Simulation summary

According to r2SCAN meta-GGA, RbFe2Ni3As2 [No. 166] has an enthalpy of formation of -0.3 eV/atom.
At the GFN1-xTB (tight binding) level, GaAlAs2 [No. 156] (uniaxial strain ∥ [0001]: +2.4%) shows an energy difference ΔE with respect to the unstrained lattice of 4.371 meV per atom and a uniaxial normal stress (compression negative) of 2.533 GPa.
According to GGA-PBEsol, rutile GeO2 [P42/mnm] (at 12 GPa) has an elastic constant C13 of 209.5 GPa, an elastic constant C33 of 602.3 GPa, an elastic constant C44 of 160.7 GPa and a polycrystalline Poisson's ratio ν (Hill average) of 0.299. Measurements on GeO2 (P42/mnm) at ambient pressure find a C13 of 187.4 GPa (single crystal, ultrasonics). Measurements on GeO2 (rutile structure, P42/mnm) at ambient pressure find a C33 of 599.4 GPa (298 K) and a C44 of 161.5 GPa (298 K). Measurements on GeO2 (tetragonal, P42/mnm) at ambient pressure find a Poisson's ratio of 0.26 (isotropic average).
At the r2SCAN+rVV10 level, Li6NiCl8 [No. 225] shows a ρ of 2.46 g/cm³, a formation energy with respect to competing phases of 1 meV per atom and an atomisation energy per atom of 3.60 eV/atom.
According to r2SCAN meta-GGA, Co4Ge2P7S3 [No. 1] has a volume per atom of 15 Å³ per atom.
At the GFN1-xTB (tight binding) level, B3N2P [I-4m2] shows a calculated minimum direct band gap of 3.952 eV.
At the r2SCAN meta-GGA level, CaAlSi [No. 109] shows a planar-surface αs of 54 %, a plasmonic quality factor −ε1/ε2 at 555 nm of 0.00, a reflectivity R(λ = 555 nm) of 39 %, a visible light transmittance of a film 10 nm thick of 37 %, a polarization contrast in reflectance at 555 nm of 0 points and a plasma frequency anisotropy ωp,mid/ωp,max along the principal axes of 1.
According to r2SCAN meta-GGA, HfVCSi [No. 123] (remark: without LO-TO splitting) has a highest optical phonon frequency at Γ of 534 cm^-1.
At the r2SCAN meta-GGA level, Cs2H17 [No. 25] shows a volume per atom of 20 Å³ per atom.
According to GGA-PBEsol, KNaTe [No. 129] has a min. optical phonon freq. at Γ (imag. as negative) of 58.97 cm^-1, a mean electronic dielectric constant ε∞ of 4.375, an average κL at room temperature of 1.405 W/mK, a phonon thermal conductivity κph in the plane normal to c at room temperature of 1.544 W/mK, a phonon thermal conductivity along the c-axis at room temperature of 1.128 W/mK and a directionally averaged lattice thermal conductivity at room temperature without isotope scattering of 1.414 W/mK.
At the r2SCAN meta-GGA level, Ta2WCN2 [No. 187] shows a D(E) averaged from about 0.2 eV below to about 0.2 eV above EF of 0.224 states/eV per atom, a directionally averaged bare plasma frequency of 1.786 eV, an intraband plasma energy for polarisation parallel to the basal plane of 2.123 eV, a c-axis Drude plasma frequency of 0.745 eV, a direction-averaged resistivity scaling figure of merit (ρ0λ) of 35.52 10⁻¹⁶ Ω m² and an in-plane ρ0 × λ (⊥ c) of 25.14 10⁻¹⁶ Ω m².
According to GGA-PBEsol, the (100) surface of SrSnP [P4/nmm] (8.6 Å film) has a specific surface energy of 0.8 J m-2.
At the r2SCAN meta-GGA level, CaInGa [No. 62] shows a net magnetic moment μ of 0.0 Bohr magnetons per atom.
According to r2SCAN+U, Cs2KCrF6 [Fm-3m] has a ρ of 4.30 g/cm³ and a formation energy with respect to competing phases of -57 meV per atom.
At the r2SCAN+rVV10 level, Tl2Cd3Se4 [No. 115] shows a ρ of 6.83 g/cm³, a formation energy with respect to competing phases of 34 meV per atom and an atomisation energy per atom of 2.76 eV/atom.
According to GGA-PBEsol, B6N5P [R3] (-2.4% biaxial strain in the (0001) plane) has an electron effective mass of 0.40 m_e.